Computed values

Formula	Symmetry	System	Functional	Result	lab value
KMgBi	P4/nmm	at 2 GPa	HSE06	calculated band gap Eg 1.23 eV	KMgBi (P4/nmm) at ambient pressure: band gap = 0.02 eV (single crystal, 5.2 K, scanning tunnelling spectroscopy)
inverse spinel nickel ferrite	Imma	-	r²SCAN+U shifted to the HSE06 gap	refractive index at 589 nm for light polarized along a 2.43; real part of the refractive index for E ∥ b at 589 nm 2.33; refractive index at 589 nm for light polarized along c 2.40	NiFe2O4 (trevorite, Fd-3m): refractive index = 2.3 (at 589 nm)
Ag1 Al1 Hg2 Te4	I-42m	vacant Ag site	DD-RSH-CAM	acceptor ionization energy (0/-) 0.02 eV; (0/-) level's depth below the conduction band minimum 1.19 eV	-
C14H9F5N2O2	P21	-	r²SCAN+rVV10	mean atoms-in-molecules (AIM) charge on C 0.44 e; mean atoms-in-molecules (AIM) charge on H 0.26 e; mean atoms-in-molecules (AIM) charge on O -1.25 e; mean atoms-in-molecules (AIM) charge on N -1.32 e; mean atoms-in-molecules (AIM) charge on F -0.67 e	-
B2 Ca1 La1 Pd2 Pt6	P6/mmm	-	r2SCAN	5d orbital population per La atom (occupied states) 1.9; centroid of the occupied La 5d PDOS (EF = 0) -2.83 eV; 4f orbital population per La atom (occupied states) 0.2; centroid of the occupied La 4f PDOS (EF = 0) -2.00 eV; 4d orbital population per Pd atom (occupied states) 9.3; centroid of the occupied Pd 4d PDOS (EF = 0) -2.53 eV	-
Po1 Se2	Pbca	-	HSE06+D3	heat of formation 0.05 eV/atom	-
Ag1 Ba1 Sn1	P63/mmc	-	r2SCAN	optical reflectivity R at 450 nm 15 %; optical reflectivity R at 550 nm 58 %; optical reflectivity R at 633 nm 64 %; optical reflectivity R at 650 nm 64 %	-
Ag2 In2 Se3 Te1(001)	C2	-	r2SCAN	specific surface energy 0.31 J/m^2	-